## silver magnesium fluoride (AgMg2F6) (P42/mnm, tetragonal)
r²SCAN results
density: 4.15 g/cm³
formation energy with respect to competing phases: 52 meV atom⁻¹
E_coh per atom: 4.23 eV per atom

## Ir7Al intermetallic (Fm-3m, cubic)
r²SCAN results
principal component of the electric field gradient at the aluminum site: 0.00 ×10²¹ V/m²

## marcasite CrSb2
r2SCAN+rVV10 results
largest atomic magnetic moment: 3.04 μB
magnetisation μ0M: 0.00 T
spin polarization ratio at the Fermi energy (absolute value): 0.00 %
energy of the lowest non-ferromagnetic order relative to the ferromagnetic state: -82.4 meV per magnetic atom
experiment: ordered moment 1.94 μB (marcasite/loellingite type, for Cr, 4 K, neutron diffraction); CrSb2 (I4/mcm): saturation moment per atom 0.4 μB (saturation moment)

## niobium ruthenium phosphide (NbRuP) (Pnma, orthorhombic)
r2SCAN + SOC results
remark: The undoped crystal's own electrons and holes change the coefficient by 10 μV/K or more up to 10²¹ per cm³ at 300 K, up to 10²¹ at 600 K and up to 10²¹ at 900 K, and the second set's often at heavier doping and lower temperature too. Those values, of which some even have their sign reversed, hang on the overlap, and on giving electrons and holes the same relaxation time. r2SCAN can close a real gap. HSE06 gives these bands no gap
thermopower S (undoped, T = 300 K): -4 μV K⁻¹
thermopower S (undoped, T = 600 K): -9 μV K⁻¹
thermopower S (undoped, T = 900 K): -10 μV K⁻¹